Computed values

Task: estimate the rev-vdW-DF2 result for H4 Mg1 Sr1 [Cmc21, orthorhombic].
Answer: total magnetic moment per atom 0.00 μB/atom

Q: What does rev-vdW-DF2 give for LiOH·H2O [C2/m, monoclinic]?
A: The crystal density is 1.52 g cm⁻³ and the energy above the convex hull of competing phases is -20 meV per atom.
When LiOH·H2O (C2/m) is measured, the density is 1510 kg/m³ (monoclinic, 298 K).

Q: What does MACE-MPA-0 (machine-learned potential) give for Ge4 Ti1 W1 [P4/mmm, tetragonal]?
A: The formation energy from the elements is -0.12 eV atom⁻¹.

Q: What does r²SCAN+rVV10 give for 3R-TaS2?
A: The crystal density is 6.90 g cm⁻³ and the density of states at the Fermi level is 0.59 per eV per atom.
Experiment gives TaS2 (trigonal) a density of 7.1 g/cm³ (powder, pyknometric).

Q: What does linear response in PBEsol give for RhS2 [Pa-3]?
A: The electron-phonon coupling constant λ is 1.47.

Q: What does r²SCAN give for B1 C1 Ni1 Zr1 [P4/nmm, tetragonal]?
A: The V/N is 10.7 Å³ per atom.

Q: What does r²SCAN give for Fe2Ge [Pbcm]?
A: The crystal density is 8.46 g cm⁻³ and the E_coh is 4.28 eV atom⁻¹.

Task: estimate the r²SCAN+U result for CsCoCl4 [C2/c].
Answer: crystal density 3.21 g cm⁻³ and energy above the convex hull of competing phases 108 meV per atom

Q: What does MACE-MPA-0 (machine-learned potential) give for Ag1 Cu1 Pt2 [P4/mmm, tetragonal]?
A: The min. optical phonon freq. at Γ (imag. as negative) is 94.26 cm⁻¹.

Task: estimate the r²SCAN result for Ge1 Rh2 Si1 Y1 [P4/nmm, tetragonal].
Answer: total magnetic moment per atom 0.00 μB/atom

Q: What does PBE give for Fe1 H2 Ti1 [Cmmm, orthorhombic] (non-spin-polarized)?
A: The crystal density is 5.89 g cm⁻³, the E_coh is 3.96 eV atom⁻¹ and the density of states at the Fermi level is 0.71 per eV per atom.
As measured, Fe1 H2 Ti1 (phase not stated) has a density of 5.47 g/cm³.

Q: What does r²SCAN+rVV10 give for Li1 Mg2 Sb1 Te1 [P3m1, trigonal] (remark: without LO-TO splitting)?
A: The ω_max(Γ) is 306 cm⁻¹.

Q: What does r²SCAN give for Mo1 O12 Y6 [R-3, rhombohedral]?
A: The computed electronic band gap is 2.63 eV.

Q: What does r²SCAN give for Li3(NH2)2Br [Immm]?
A: The V/N is 11.6 Å³ per atom.

Q: What does PBEsol+D3(BJ) give for fluorite CdF2 [Fm-3m, cubic]?
A: The ε(0) is 7.9.
When it is measured, the static permittivity is 8.33 (300 K, 100 kHz to 10 MHz).

Q: What does r²SCAN give for As2 Cu1 Ni1 Sr1 [I-4m2, tetragonal]?
A: The line resistivity at 8 nm linewidth and 300 K (square cross-section, r2SCAN) is 46.9 μΩ-cm.

Task: estimate the GW (G0W0 from PBE) result for zincblende BP (under biaxial strain of +2.4% in the (001) plane).
Answer: computed electronic band gap 1.46 eV
Experimentally, unstrained BP (zincblende, F-43m) has a band gap of 2.1 eV (300 K).

Q: What does PBEsol give for Mg1 O2 Zn1 [P-4m2, tetragonal] (under biaxial strain of +1.6% in the (100) plane)?
A: The Poisson's ratio ν_H in the Hill approximation is 0.342, the polycrystalline longitudinal sound velocity is 6.555 km s⁻¹, the S-wave velocity of the polycrystalline material is 3.211 km s⁻¹ and the θ_D^el is 468.7 K.

Task: estimate the r²SCAN, Reuss's bound at 300 K result for Li2Tm2Zn15 [R-3m].
Answer: r2SCAN Reuss-averaged bulk modulus at 300 K 79.8 GPa

Task: estimate the HSE06 result for Cs2NaAlP2 [Ibam].
Answer: computed minimum direct energy gap 2.52 eV

Q: What does r²SCAN+rVV10 give for Hf1 O2 S2 Zr1 [R3m, rhombohedral]?
A: The formation energy from the elements is -2.78 eV atom⁻¹.

Q: What does PBEsol give for Ga1 Ni2 [P63/mmc, hexagonal]?
A: The formation energy from the elements is -0.36 eV atom⁻¹.

Task: estimate the HSE06 result for Bi2TeSe2 [Pnma].
Answer: computed minimum direct energy gap 1.20 eV
Experimentally, Bi2TeSe2 (alloy, R-3m) has a band gap of 0.25 eV (ARPES at 10-80 K).

Task: estimate the r²SCAN+U result for F6 V1 Zr1 [Imma, orthorhombic].
Answer: crystal density 2.53 g cm⁻³